Cu2CdSnTe2Se2 (space group Fmm2, No. 42) by r2SCAN+rVV10 → phonon entropy at 50 K 60.8 J/(mol K), phonon entropy at 100 K 143.2 J/(mol K), phonon entropy at 200 K 261.6 J/(mol K), phonon entropy at 298 K 336.8 J/(mol K), phonon entropy at 600 K 473.6 J/(mol K), phonon entropy at 1000 K 575.2 J/(mol K)
co-substituted AuSn4 (Fe on 1/4 Au sites, Zn on 6/16 Sn sites) by DFT (r2SCAN) (remark: it fails the test of stability) → volume change vs. the unreacted elements 5.40 %, formation energy -0.0206 eV/atom, formation energy relative to competing phases 0.077 eV/atom
Zn14GaAl (space group P4/mmm) by DFT (r2SCAN) → energy above the convex hull 43 meV atom⁻¹, cohesive energy of the solid 1.65 eV atom⁻¹, DOS at EF 0.31 per eV per atom, Sommerfeld parameter γ from the bare DOS at EF 11.5 mJ/(mol K²), theoretical density 7.16 g/cm³
Y2CuZn4Al3 (space group P-4m2, No. 115) by DFT (r2SCAN) → energy above the convex hull 71 meV atom⁻¹, cohesive energy of the solid 3.26 eV atom⁻¹, DOS at EF 0.32 per eV per atom, Sommerfeld parameter γ from the bare DOS at EF 7.6 mJ/(mol K²), theoretical density 5.41 g/cm³
ThNBr (space group P4/nmm, No. 129) by r2SCAN+rVV10 → phonon entropy at 50 K 12.3 J/(mol K), phonon entropy at 100 K 35.1 J/(mol K), phonon entropy at 200 K 69.3 J/(mol K), phonon entropy at 298 K 93.9 J/(mol K), phonon entropy at 600 K 141.9 J/(mol K), phonon entropy at 1000 K 179.1 J/(mol K)
CaAg3Sb2 (space group Immm) by DFT (r2SCAN) → energy above the convex hull 86 meV atom⁻¹, cohesive energy of the solid 2.95 eV atom⁻¹, DOS at EF 0.14 per eV per atom, Sommerfeld parameter γ from the bare DOS at EF 2.04 mJ/(mol K²), theoretical density 7.14 g/cm³, formation enthalpy with spin-orbit coupling -0.316 eV atom⁻¹
BeCd3Te4 (space group Cm, No. 8) by PET-OMAD-S (machine-learned potential) → isotropically averaged linear thermal expansion coefficient (TEC) at 300 K 7.561 ×10⁻⁶ K⁻¹, macroscopic Grüneisen parameter at 300 K 0.762, heat capacity Cp at 300 K 190.56 J/(mol K), entropy S at T = 298.15 K 342.88 J/(mol K)
Ti4MoSe4 (space group I4/m, No. 87) by DFT (r2SCAN) → energy above the convex hull 20 meV atom⁻¹, cohesive energy of the solid 4.95 eV atom⁻¹, DOS at EF 0.44 per eV per atom, Sommerfeld parameter γ from the bare DOS at EF 9.45 mJ/(mol K²), theoretical density 6.20 g/cm³
amorphous B32Ti30Ta23W15 by DFT (r2SCAN) (remark: a learned potential made the glass) → phonon entropy Sph (T = 300 K) 3.04 k_B per atom, vibrational zero-point energy 53.7 meV atom⁻¹
ScMgHfZr3 (space group P21/m, No. 11) by DFT (r2SCAN) → energy above the convex hull 97 meV atom⁻¹, cohesive energy of the solid 4.80 eV atom⁻¹, DOS at EF 0.80 per eV per atom, Sommerfeld parameter γ from the bare DOS at EF 11.34 mJ/(mol K²), theoretical density 6.13 g/cm³, formation enthalpy with spin-orbit coupling 0.060 eV atom⁻¹
melt-quenched amorphous SiCaOxNy (Si:Ca = 79:21, O:N = 82:18) by r2SCAN+rVV10 (remark: a learned potential made the glass) → phonon entropy Sph (T = 300 K) 1.77 k_B per atom, vibrational zero-point energy 98.2 meV atom⁻¹
YAl3O6 (space group C2/c, No. 15) by DFT (r2SCAN) → phonon entropy at 50 K 4 J/(mol K), phonon entropy at 100 K 23 J/(mol K), phonon entropy at 200 K 81 J/(mol K), phonon entropy at 298 K 140 J/(mol K), phonon entropy at 600 K 279 J/(mol K), phonon entropy at 1000 K 397 J/(mol K)
Co5Al4Pb (space group P4/mmm, No. 123) by PBEsol+DMFT → coefficient of the T-linear term in the electronic heat capacity 16.20 mJ/(mol K²)
Mg3Pt2Al (space group Fd-3m, No. 227) by DFT (r2SCAN) → molar heat capacity at constant volume at 50 K 37.2 J/(mol K), molar heat capacity at constant volume at 100 K 84.0 J/(mol K), molar heat capacity at constant volume at 200 K 124.8 J/(mol K), molar heat capacity at constant volume at 298 K 137.4 J/(mol K), molar heat capacity at constant volume at 600 K 146.4 J/(mol K), molar heat capacity at constant volume at 1000 K 148.2 J/(mol K)
CsCl-type TiCo, ε_biax = +3% in the (110) plane, all other strains zero by PBEsol+DMFT → coefficient of the T-linear term in the electronic heat capacity 12.076 mJ/(mol K²)
Ta2MoMn (space group Fm-3m, No. 225) by DFT (r2SCAN) → energy above the convex hull 60 meV atom⁻¹, cohesive energy of the solid 6.30 eV atom⁻¹, DOS at EF 0.40 per eV per atom, Sommerfeld parameter γ from the bare DOS at EF 3.76 mJ/(mol K²), theoretical density 13.73 g/cm³, formation enthalpy with spin-orbit coupling -0.115 eV atom⁻¹
Ba2Ag7In (space group P-4m2, No. 115) by DFT (r2SCAN) → energy above the convex hull 45 meV atom⁻¹, cohesive energy of the solid 2.86 eV atom⁻¹, DOS at EF 0.35 per eV per atom, Sommerfeld parameter γ from the bare DOS at EF 8.2 mJ/(mol K²), theoretical density 7.47 g/cm³
LaYAu3 (space group Cmcm) by DFT (r2SCAN) → energy above the convex hull 1 meV atom⁻¹, cohesive energy of the solid 4.58 eV atom⁻¹, DOS at EF 0.79 per eV per atom, Sommerfeld parameter γ from the bare DOS at EF 9.30 mJ/(mol K²), theoretical density 11.17 g/cm³, formation enthalpy with spin-orbit coupling -0.944 eV atom⁻¹
La3N2Cl (space group P63/mmc, No. 194) by DFT (r2SCAN) → energy above the convex hull 0.0 meV atom⁻¹, cohesive energy of the solid 5.53 eV atom⁻¹, DOS at EF 0.41 per eV per atom, Sommerfeld parameter γ from the bare DOS at EF 5.82 mJ/(mol K²), theoretical density 6.31 g/cm³
alpha-Sr by DFT (PBEsol) → isotropically averaged linear thermal expansion coefficient (TEC) at 300 K 22.68 ×10⁻⁶ K⁻¹, macroscopic Grüneisen parameter at 300 K 1.065, heat capacity Cp at 300 K 25.22 J/(mol K), entropy S at T = 298.15 K 52.92 J/(mol K); vs expt.: linear thermal expansion coefficient = 23 10⁻⁶/K, Grüneisen parameter = 0.93, heat capacity = 26.79 J/(mol K) (298 K), standard entropy = 54.39 J/(mol K) (298 K)
CdCrO4 (space group Cmcm) by DFT (r2SCAN) → molar heat capacity at constant volume at 50 K 26.4 J/(mol K), molar heat capacity at constant volume at 100 K 56.4 J/(mol K), molar heat capacity at constant volume at 200 K 91.8 J/(mol K), molar heat capacity at constant volume at 298 K 110.4 J/(mol K), molar heat capacity at constant volume at 600 K 135.0 J/(mol K), molar heat capacity at constant volume at 1000 K 144.0 J/(mol K)
RuCuZn6 (space group Cmmm, No. 65) by DFT (r2SCAN) → energy above the convex hull 67 meV atom⁻¹, cohesive energy of the solid 2.46 eV atom⁻¹, DOS at EF 0.38 per eV per atom, Sommerfeld parameter γ from the bare DOS at EF 7.20 mJ/(mol K²), theoretical density 8.62 g/cm³
Sc6AuAl3 (space group P21/m, No. 11) by DFT (r2SCAN) → energy above the convex hull 61 meV atom⁻¹, cohesive energy of the solid 4.29 eV atom⁻¹, DOS at EF 0.65 per eV per atom, Sommerfeld parameter γ from the bare DOS at EF 15.4 mJ/(mol K²), theoretical density 4.42 g/cm³, formation enthalpy with spin-orbit coupling -0.467 eV atom⁻¹
hexagonal La2O2S by DFT (r2SCAN) → V(300 K) 20.07 Å3/atom, ρ(300 K) 5.66 g/cm³, bulk modulus K0 in the static approximation 104 GPa, bulk modulus at 0 K 102 GPa, bulk modulus at 300 K 100 GPa, constant-pressure heat capacity at 300 K 112.0 J/(mol K); vs expt.: volume = 19.70 Å³/atom (diffraction), density = 5.77 g/cm³
AlB2-type MgB2 by PET-OMAD-S (machine-learned potential) → isotropically averaged linear thermal expansion coefficient (TEC) at 300 K 4.579 ×10⁻⁶ K⁻¹, macroscopic Grüneisen parameter at 300 K 0.732, heat capacity Cp at 300 K 47.94 J/(mol K), entropy S at T = 298.15 K 33.42 J/(mol K); vs expt.: linear thermal expansion coefficient = 8.1 10⁻⁶/K, heat capacity = 48.09 J/(mol K) (298.81 K, corrected for impurities), standard entropy = 8.6 cal/(mol K) (298 K)
La3Pd2PtSn3 (space group P-62m, No. 189) by DFT (r2SCAN) → energy above the convex hull 14 meV atom⁻¹, cohesive energy of the solid 4.97 eV atom⁻¹, DOS at EF 0.23 per eV per atom, Sommerfeld parameter γ from the bare DOS at EF 4.95 mJ/(mol K²), theoretical density 9.08 g/cm³, formation enthalpy with spin-orbit coupling -1.027 eV atom⁻¹
Ba3LaInS6 (space group R-3c, No. 167) by r2SCAN+rVV10 → molar heat capacity at constant volume at 50 K 94 J/(mol K), molar heat capacity at constant volume at 100 K 183 J/(mol K), molar heat capacity at constant volume at 200 K 243 J/(mol K), molar heat capacity at constant volume at 298 K 260 J/(mol K), molar heat capacity at constant volume at 600 K 271 J/(mol K), molar heat capacity at constant volume at 1000 K 273 J/(mol K)
Na2PuZr2S6 (space group C2/m, No. 12) by DFT (r2SCAN) → energy above the convex hull 30 meV atom⁻¹, cohesive energy of the solid 4.96 eV atom⁻¹, DOS at EF 0.33 per eV per atom, Sommerfeld parameter γ from the bare DOS at EF 8.6 mJ/(mol K²), theoretical density 4.33 g/cm³, formation enthalpy with spin-orbit coupling -1.821 eV atom⁻¹
B6As (space group R-3m) by r2SCAN+rVV10, harmonic, at constant volume → r2SCAN harmonic phonon heat capacity at 298 K 85.4 J/(mol K)
LuIn3 (space group Pm-3m, No. 221) by DFT (r2SCAN) → energy above the convex hull 0.0 meV atom⁻¹, cohesive energy of the solid 3.30 eV atom⁻¹, DOS at EF 0.48 per eV per atom, Sommerfeld parameter γ from the bare DOS at EF 4.52 mJ/(mol K²), theoretical density 9.09 g/cm³
Mg3VO4 (space group Pm-3m, No. 221) by a learned potential, quasi-harmonic to first order, at constant pressure, without any electrons' part, on a structure that the potential relaxed and DFT didn't → heat capacity at constant pressure at 300 K by a learned potential 151.2 J/(mol K)
NbVMo2 (space group P4/mmm, No. 123) by DFT (PBEsol) → lowest zone-center optical phonon frequency (negative if imaginary) 192.0 cm-1, isotropically averaged linear thermal expansion coefficient (TEC) at 300 K 5.914 ×10⁻⁶ K⁻¹, α⊥c(300 K) 5.692 ×10⁻⁶ K⁻¹, c-axis coefficient of thermal expansion (CTE) at 300 K 6.359 ×10⁻⁶ K⁻¹, macroscopic Grüneisen parameter at 300 K 1.632, heat capacity Cp at 300 K 94.64 J/(mol K)